Calculations on Mg3Ga10Ge3P16 (P-43n) with HSE yield a theoretical minimum direct energy gap of 2.38 eV and a theoretical band gap with SOC of 2.27 eV.
With HSE, we obtain for In2UI4Cl2 (C2/m) a theoretical minimum direct energy gap of 2.43 eV.
Calculations on BaFeH2P3O11 (P1) with HSE yield a theoretical minimum direct energy gap of 3.96 eV.
Calculations on Y2(CN2)3 (C2/m) with GW (G0W0@r2SCAN) yield a theoretical minimum direct energy gap of 4.57 eV, a quasiparticle residue at the top of the valence band of 0.78, a quasiparticle residue at the bottom of the conduction band of 0.83, a theoretical band gap with SOC of 4.34 eV and a theoretical SOC-corrected minimum direct gap of 4.57 eV.
Calculations on La3Au3Sb4 (I-43d) with HSE yield a theoretical minimum direct energy gap of 1.02 eV and a theoretical band gap with SOC of 0.77 eV. Experiment gives La3Au3Sb4 (I-43d) a smallest direct gap of 0.7 eV (polycrystal, optical reflectivity) and a band gap of 0.15 eV (polycrystal, optical reflectivity).
With HSE, we obtain for Ba2HgSe3 (Pnma) a theoretical minimum direct energy gap of 1.83 eV.
Calculations on Na2CaThF8 (I-4m2) with HSE yield a theoretical minimum direct energy gap of 9.15 eV, a theoretical band gap with SOC of 9.12 eV and a theoretical SOC-corrected minimum direct gap of 9.14 eV.
With r²SCAN, we obtain for Ba3Ge4 (Cmmm) a theoretical minimum direct energy gap of 0.11 eV.
Calculations on LiMnNp2O8 (Cmmm) with HSE yield a theoretical minimum direct energy gap of 2.35 eV.
With r2SCAN+rVV10, we obtain for Zn3MnTe4 (P-43m) a theoretical minimum direct energy gap of 1.74 eV and a theoretical band gap with SOC of 1.55 eV.
With r²SCAN, we obtain for Ra4SrH10 (R-3m) a theoretical minimum direct energy gap of 2.20 eV and a theoretical band gap with SOC of 1.48 eV.
With HSE, we obtain for K2MgPa2Se6 (C2/m) a theoretical minimum direct energy gap of 2.20 eV.
With HSE, we obtain for GdTb(PO4)2 (I-4m2) (remark: 4f levels left out) a theoretical minimum direct energy gap of 7.82 eV and a theoretical band gap with SOC of 7.46 eV.
With r2SCAN+rVV10, we obtain for C (Immm) a theoretical minimum direct energy gap of 1.09 eV. Experimentally, C (diamond, Fd-3m) has a smallest direct gap of 7.02 eV (single crystal, 295 K, reflectance).
Calculations on C15H10N2OS (P-1) with HSE yield a theoretical minimum direct energy gap of 3.07 eV and a theoretical band gap with SOC of 3.07 eV.
With HSE, we obtain for Bi2Sn2Se5 (P-3m1) a theoretical minimum direct energy gap of 0.59 eV, a theoretical band gap with SOC of 0.13 eV and a theoretical SOC-corrected minimum direct gap of 0.23 eV.